Computed values

Formula & Symmetry & System & Functional & Remark & Result & lab value \\
\hline
K4NaPu3O8 & R-3m & - & DFT-r2SCAN & - & energy of formation -2.6 eV/atom & - \\
SrLaNi8B2 & P6/mmm & - & DFT-r2SCAN & - & unscreened plasma energy of free electrons 3.00 eV; least unscreened plasma energy over polarisations 2.08 eV; lowest plasmon 11.26 eV; plasmonic quality −ε1/ε2 at 633 nm 0.00; sunlight absorbed by an opaque piece 40 %; daylight through a 10 nm film 21 % & - \\
Mg30CdZnO32 & P4/mmm & - & DFT-r2SCAN & - & mean Bader charge (Mg) 1.74 e; mean Bader charge (Cd) 1.21 e; mean Bader charge (Zn) 1.31 e; mean Bader charge (O) -1.71 e & - \\
Rb5CuO2S & P4/mmm & plane: (1 0 0), donors: 25, acceptors: 25, bias: 0.3, share: 20, permittivity: 23.9 & HSE06's form (at 20% exact exchange) with spin-orbit coupling, on the junction's k-mesh & - & calculated band gap of the junction's crystal, with spin-orbit coupling 2.05 eV & - \\
Sr2CaAs2 & Ibam & at T = 600 K & r²SCAN+rVV10 & - & lattice thermal conductivity (a) 0.98 W/(m K); lattice thermal conductivity (b) 0.69 W/(m K); lattice thermal conductivity (c) 0.89 W/(m K) & - \\
Ti4TaCo5 & P4/mmm & - & DFT-r2SCAN & - & plasma frequency 3.85 eV; rms Fermi velocity 3.55 ×10⁵ m/s; resistivity times mean free path 13.5 ×10⁻¹⁶ Ω m²; lowest plasma frequency 3.27 eV; highest plasma frequency 4.11 eV; resistivity times mean free path along best axis 11.8 ×10⁻¹⁶ Ω m² & - \\
glaserite-type Rb1.5Na0.5RuO4 & - & - & DFT-HSE06 & - & calculated band gap 2.6 eV & - \\
La3CuSnSe7 & P63 & tin on the lanthanum site, growth conditions most conducive to defect formation & r²SCAN+rVV10 with HSE06 band edges & - & formation energy with Fermi level at valence band top (charge +1) 0.87 eV; formation energy with Fermi level at valence band top (charge 0) 1.17 eV; formation energy with Fermi level at valence band top (charge -1) 1.62 eV & - \\
ordered Ge0.3125Si0.6875 & Cm & boron-for-silicon substitution (site 11 of 11), 1 out of 22 & DFT-r2SCAN & - & calculated widest gap near the Fermi level 0.564 eV; calculated gap between filled and empty levels 0.000 eV & - \\
Mg8Rh2In & C2/m & - & DFT-r2SCAN & - & shear modulus 14.7 GPa; Young's modulus 39.5 GPa; Poisson ratio 0.34; density 3.76 g/cm³; hydrostatic bulk modulus 36.0 GPa; universal anisotropy index 8.1 & - \\
Cs2TlBr5 & Pnma & - & r²SCAN+rVV10 & - & volume 37 Å³/atom & volume = 37.94 Å³/atom (diffraction) \\
Sb3GaP4 & P3m1 & - & DFT-PBEsol & without LO-TO splitting & top optical phonon 401 cm-1 & - \\
Cd2GeAs4 & Pnma & at T = 600 K & DFT-r2SCAN & - & cubic forces at classical thermal displacements percent of harmonic 26; four phonon percent of heat carrying phonons scattering 21; tunnelling percent of conductivity 12 & - \\
Bi(TeO3)F & P21/m & - & DFT-r2SCAN & - & energy of formation -1.5 eV/atom & - \\
Ag (111)–Hf-terminated HfB2 (0001) interface & - & - & r²SCAN+rVV10 & - & work of separation 3.35 J/m²; work of adhesion (at most twice the metal's surface energy) 2.48 J/m²; contact angle 0 degrees; spacing 2.53 Å & - \\
melilite-type Ba2ZnGe2O7 & - & - & DFT-r2SCAN & - & rms displacement along one axis at 0 K (Ba) 0.038 Å; rms displacement along one axis at 0 K (Zn) 0.043 Å; rms displacement along one axis at 0 K (Ge) 0.037 Å; rms displacement along one axis at 0 K (O) 0.061 Å & - \\
KV(HPO3)2 & Cmc21 & - & r²SCAN+U & - & net moment 0.2 μB/atom & - \\
Zr3Ag5 & P4/mmm & (110) surface, 4.7 Å film & EAM (force field) & - & surface energy 1.1 J/m2 & - \\
Zn3SnO5 & Pmma & - & r²SCAN+rVV10 & - & density 6.14 g/cm³; energy above competing phases 87 meV/atom; cohesive energy 4.20 eV/atom & - \\
TiNi4Pt & F-43m & - & DFT-r2SCAN & - & permittivity at 633 nm (ε1) -4.7; permittivity at 633 nm (ε2) 29 & - \\
Cu3Cr4(PO4)6 & P-1 & - & r²SCAN+U shifted to the HSE06 gap & - & refractive index at long wavelengths 1.84; electronic permittivity 3.37; refractive index at 589 nm 1.88; birefringence at long wavelengths 0.099; birefringence at 589 nm 0.132; Abbe number 20 & - \\
norsethite BaMg(CO3)2 & R-3c & - & DFT-r2SCAN & - & rms displacement along one axis at 0 K (Ba) 0.040 Å; rms displacement along one axis at 0 K (Mg) 0.052 Å; rms displacement along one axis at 0 K (C) 0.053 Å; rms displacement along one axis at 0 K (O) 0.069 Å & - \\
pyrite-type MgF2 & - & - & DFT-r2SCAN & - & static permittivity 9 & MgF2 (P42/mnm): static permittivity = 5.1 \\
La8Ge3PTe4 & R-3m & - & r²SCAN+rVV10 & - & elastic constant (C11) 107 GPa; elastic constant (C12) 31.6 GPa; elastic constant (C13) 44.0 GPa; elastic constant (C33) 93.0 GPa; elastic constant (C44) 49.5 GPa; elastic constant (C14) -19.2 GPa & - \\